Simulation summary

crystal, space group, theory, remark, magnetic moment per atom [μB/atom], expt.
D03 GaFe3, Fm-3m, GGA-PBEsol, -, 1.5, -
FeMnB2, Amm2, r²SCAN, -, 1.1, "FeMnB2 (alloy, Pnma): saturation moment per atom 0.6816 μB (magnetometry)"
Sc4As3S, R-3m, r²SCAN, -, 0.0, -
PtBa5Sb2, Pnma, r2SCAN+rVV10, -, 0.0, -
MnY3O6, Cmc2_1, r2SCAN+U, -, 0.0, -
MnCa2O2Cl2, I4/mmm, PBEsol+SOC, -, 0.6, -
Mn4WTa, F-43m, r²SCAN, -, 0.0, -
TiTaCoAl5, P4/mmm, r2SCAN+rVV10, not the ground state, 0.4, -
Ni12La18O41, Cm, r2SCAN+U, -, 0.0, -
ZnPtMnTi, I-4m2, r²SCAN, -, 0.0, -
Sc3WFe8, R3m, r²SCAN, -, 1.2, -
Hf4FeRh3, P4/mmm, r²SCAN, -, 0.0, -
ZnTe2O3F4, Pmn2_1, HSE06+D3, -, 0.0, -
CoRh2Ru, P4/mmm, WC, -, 0.5, -
Ni2CoTi3, P4/mmm, r²SCAN, -, 0.0, -
Co3RuY2, R-3m, MS2, -, 0.7, -